First-principles data

crystal; symmetry; case; theory; remark; result; expt.
A15 Zr3Au(321) surface; -; -; r2SCAN+rVV10; -; work function Φ 3.5 eV; -
TiFePtZn; F-43m; -; r2SCAN with spin–orbit coupling; -; "m_orb(Fe) for M ∥ c 0.066 Bohr magnetons; m_orb(Pt) for M ∥ c 0.031 Bohr magnetons; orbital moment per Fe atom (M ∥ a) 0.065 Bohr magnetons; orbital moment per Pt atom (M ∥ a) 0.007 Bohr magnetons"; -
Au1 C3 Ti4; P6_3/mmc; -; r2SCAN meta-GGA; -; "⟨V_Bader⟩(Ti) 8.5 Å3; ⟨V_Bader⟩(Au) 23.8 Å3; ⟨V_Bader⟩(C) 12.8 Å3"; -
C3 K1 N3 O4; C2/m; -; r2SCAN meta-GGA; -; "hydrostatic pressure coefficient of the energy gap -112 meV/GPa; calculated V(dE_g/dV) 1.71 eV; calculated dE_g^dir/d ln V 1.19 eV; bulk modulus −V(∂P/∂V) 15.2 GPa"; -
SiBCNH3Cl5; P2_1/m; -; diffusion Monte Carlo on cohesion (with LDA's fixed nodes, against r2SCAN); -; ΔE_coh (DMC − DFT) 0.04 eV/atom; -
As2 Ba1 O8 Ti1; P-3; -; r2SCAN meta-GGA; -; median of the energy distribution of optical transitions 8.510 eV; -
Mg3 Mn1 Pt4; Pmma; -; r2SCAN meta-GGA; -; calculated electronic band gap E_g with SOC included 0.00 eV; -
Pm-3m CsPbBr3(100) on P-3m1 PtS2(0001); -; -; r2SCAN+rVV10; -; "work of separation 0.289 J/m2; minimum interfacial distance 3.22 Å; interface dipole 0.0265 eV"; -
a-Si–B–Ti–O (17.6 at.% Si, 10.9 at.% B, 6.7 at.% Ti and 64.9 at.% O); -; -; r2SCAN+rVV10; "a learned potential made the glass; this method failed its lab check; its conductivities tend to be low"; "harmonic (Allen-Feldman) thermal conductivity at 100 K 0.387 W/(m·K); harmonic (Allen-Feldman) thermal conductivity at 150 K 0.519 W/(m·K); harmonic (Allen-Feldman) thermal conductivity at 200 K 0.612 W/(m·K); harmonic (Allen-Feldman) thermal conductivity at 250 K 0.681 W/(m·K); harmonic (Allen-Feldman) thermal conductivity at 400 K 0.809 W/(m·K); harmonic (Allen-Feldman) thermal conductivity at 500 K 0.859 W/(m·K)"; -
Ga2 Te5; Cc; -; r2SCAN with spin–orbit coupling; The undoped crystal's own electrons and holes change the coefficient by 10 μV/K or more up to 10¹⁹ per cm³ at 900 K, and the second set's often at heavier doping and lower temperature too. Those values hang on the gap, and on giving electrons and holes the same relaxation time. r2SCAN usually makes a gap too narrow. HSE06 gives these bands a gap of 1.11 eV; "undoped conductivity σ divided by scattering time τ at 600 K 0.0026 ×10¹⁸ per Ω m s; undoped conductivity σ divided by scattering time τ at 900 K 0.076 ×10¹⁸ per Ω m s"; -
C6H12BNO6; C222_1; -; r2SCAN+rVV10; -; conduction-band effective mass 7.20 m_e; -
CaMgS2; Cmcm; (001) surface, 13.7 Å film; r2SCAN meta-GGA; -; calculated minimum direct band gap 3.685 eV; -
Au5 Mg1 Zn2; I4/mmm; on the lattice of MgAu5Ag2; GGA-PBEsol; -; B_0 109 GPa; -
Ce1 H5 Mn1; Cmcm; -; r2SCAN meta-GGA; -; electron spin polarisation at ε_F 100 %; -
P; P2/m; -; rVV10; -; cell volume per atom 21 Å³ per atom; P (Cmce): volume 19.03 Å³/atom (293 K, diffraction)
Ag2 Se4 Sn3; C2/m; -; HSE06 hybrid DFT; -; "calculated minimum direct band gap 0.55 eV; calculated electronic band gap E_g with SOC included 0.49 eV; calculated smallest same-k valence-to-conduction gap with SOC 0.52 eV"; -
Co1 I3; C2/m; -; r2SCAN+rVV10; doubtful; hole conductivity effective mass (directional harmonic mean) 1.284 m_e; -
C16H19IO3S; P-1; -; r2SCAN+rVV10; -; cell volume per atom 10 Å³ per atom; -
Si3 W5; I4/mcm; niobium dissolved at low concentration; r2SCAN meta-GGA; "it replaces W; with a chemical potential of 0.0 eV for the replaced atom"; solution energy relative to the elemental solute -1.07 eV; -
Mn2 Ni1 O6; P-31m; -; r2SCAN+U+rVV10 shifted to the HSE06 gap; -; "ordinary refractive index at 589 nm 3.08; n_c(589 nm) 2.38"; -
3R β-CuSCN; -; S-site As (As_S); r2SCAN with HSE06 band edges; -; "(-1/0) level relative to the valence band maximum 1.24 eV; (-1/0) level's depth below the conduction band minimum 2.18 eV"; -
K2CoBr2Cl4; C2/m; -; r2SCAN+U+rVV10; -; "K 3p orbital occupancy per atom 6.0; centroid of the occupied K 3p PDOS (E_F = 0) -11.94 eV; Co 3d orbital occupancy per atom 7.2; centroid of the occupied Co 3d PDOS (E_F = 0) -3.71 eV; Br 4p orbital occupancy per atom 5.4; centroid of the occupied Br 4p PDOS (E_F = 0) -1.51 eV"; -
Fe1 Ni3; Pmmn; -; r2SCAN meta-GGA; -; B_0 210 GPa; -
Al2 Cu4 Ti3; P-3m1; -; r2SCAN meta-GGA; -; cell volume per atom 14 Å³ per atom; -
Co1 Pt1 S4; C2/m; -; r2SCAN+rVV10; -; "plasma energy ħω_p 3.31 eV; RMS Fermi velocity 5.34 ×10⁵ m/s; figure of merit ρ_0λ 25.2 ×10⁻¹⁶ Ω m²; minimum plasma frequency 2.47 eV; maximum plasma energy ħω_p 3.87 eV; resistivity scaling figure of merit ρλ for the best axis 18.2 ×10⁻¹⁶ Ω m²"; -
Sc2MgGa; Fm-3m; -; r2SCAN meta-GGA; -; B_0 69 GPa; -
Hg3 S4 Tl2; C2/c; -; r2SCAN+rVV10 shifted to the HSE06 gap; -; "zero-frequency electronic refractive index 2.87; optical dielectric constant 8.24; refractive index n (λ = 589 nm) 3.25; Δn(λ → ∞) 0.241; optical birefringence at 589 nm 0.250; E_onset (direct absorption, α = 1/μm) 2.46 eV"; -
Ba1 Br6 Cs2 Mn1; P-3m1; -; DFT-LDA; -; highest spin magnetic moment among all atomic sites 4.610 Bohr magnetons; -
a-Si–Al–Ca–O (18.4 at.% Si, 12.8 at.% Al, 6.4 at.% Ca and 62.4 at.% O); -; -; r2SCAN+rVV10; a learned potential made the glass; "harmonic phonon specific heat at 500 K 0.957 kJ/(kg K); harmonic phonon specific heat at 600 K 1.01 kJ/(kg K)"; -
Bi4 Mo1 O12 W1; C2; -; GGA-PBEsol; -; cell volume per atom 14 Å³ per atom; -
Br1 F2 Na1; R-3m; -; HSE06+BSE; -; E_b^exc of the direct-exciton ground state 2.663 eV; -
B2 P1 S1; P-3m1; -; r2SCAN+rVV10; -; cell volume per atom 13 Å³ per atom; -